| Formula | Symmetry | Case | Theory | Volume [Å³/atom] | measured |
|---|---|---|---|---|---|
| S | P3221 | at 1 GPa | rev-vdW-DF2 | 22.0 | S (Fddd) at ambient pressure: volume 25.32 Å³/atom (diffraction) |
| rock-salt CdTe | Fm-3m | - | r2SCAN+rVV10 | 27.7 | CdTe (F-43m): volume 34.01 Å³/atom (diffraction) |
| chalcopyrite zinc germanium dinitride | - | - | r2SCAN meta-GGA | 11.3 | ZnGeN2 (Pna21): volume 11.40 Å³/atom (diffraction) |
| Cu5GaSi | Cmcm | - | r2SCAN meta-GGA | 12.5 | - |
| Co6Ta4Hf2Si | R-3m, No. 166 | - | r2SCAN meta-GGA | 13.8 | - |
| InGaSTe | Ima2 | at 4.5 GPa | DFT (PBEsol) | 22.7 | - |
| ordered Hf0.5Zr0.5PtSn | Pm, No. 6 | - | r2SCAN meta-GGA | 21.4 | - |
| HgAg4Ge2S7 | Cc, No. 9 | - | r2SCAN meta-GGA | 22.7 | volume 22.32 Å³/atom (diffraction) |